Calculated properties

[rSCAN] MnGaGe in P4/nmm, no. 129, ε_biax = +3.6% in the (001) plane (remark: doubtful): volume = 16.1 Å³ per atom
[DFT (r2SCAN)] Ti2Pd3Ag in P4mm, no. 99: volume = 15.6 Å³ per atom
[DFT (r2SCAN)] Ag3PdGaO4 in P31m, no. 157: volume = 13.2 Å³ per atom
[HSE06+D3] ordered Ge0.1Si0.9 in R3m, no. 160: volume = 19.8 Å³ per atom
[DFT (r2SCAN)] BiScV2O8 in P-3m1, no. 164: volume = 14.7 Å³ per atom
[DFT (PBEsol)] Mg5ZnO6 in P-3m1, no. 164, under 20 GPa: volume = 8.5 Å³ per atom
[hybrid DFT (HSE06)] Y3ScPt4Ag4 in Cm, no. 8, under uniaxial strain of +2.4% in the [100] direction: volume = 20.0 Å³ per atom
[DFT (PBEsol)] Rh2O3(II)-type Fe2O3 in Pbcn, -0.75% biaxial strain in the (100) plane (remark: doubtful): volume = 8.1 Å³ per atom [measured: unstrained Fe2O3 (R-3c): volume = 10.06 Å³/atom (diffraction)]
[DFT (r2SCAN)] HfTaMnFe in P4mm, no. 99: volume = 14.8 Å³ per atom
[SevenNet-l3i5 (machine-learned potential)] Sr2La2CoRh in C2/m, no. 12, m/n superlattice, m = 2, n = 2: volume = 32.3 Å³ per atom
[r2SCAN+rVV10] BaSn2Bi3 in Pmmn, no. 59: volume = 34.5 Å³ per atom
[r2SCAN+rVV10] Pd2CrTe6 in C2/m, no. 12: volume = 26.8 Å³ per atom
[DFT (r2SCAN)] Zr4Zn2In in Cc, no. 9: volume = 20.6 Å³ per atom
[DFT (r2SCAN)] Be2SnGe2As2Te in P-4m2, no. 115: volume = 22.7 Å³ per atom
[r2SCAN+U] RbEuMnO3 in Cmcm, no. 63: volume = 18.5 Å³ per atom
[rev-vdW-DF2] CdTeSe2 in C2/m, no. 12 (remark: doubtful): volume = 26.4 Å³ per atom
[DFT (r2SCAN)] Fe4Ir5Ga in P4/mmm: volume = 13.5 Å³ per atom
[DFT (r2SCAN)] Ca2MgIr2 in Immm: volume = 21.4 Å³ per atom
[AM05] NbOF2 in P4/mmm, no. 123: volume = 15.9 Å³ per atom
[r2SCAN+rVV10] RbAuI2 in R-3m: volume = 58.3 Å³ per atom
[N12] MgSiF6 in Fm-3m, no. 225: volume = 12.0 Å³ per atom
[DFT (PBEsol)] Sr7CaRu4Ga4 in R3m, no. 160: volume = 31.2 Å³ per atom
[OFR2] Mn2AlPt in P4/mmm, no. 123 (remark: not the ground state): volume = 13.9 Å³ per atom
[DFT (PBEsol)] Cu2Ga in P-3m1: volume = 12.4 Å³ per atom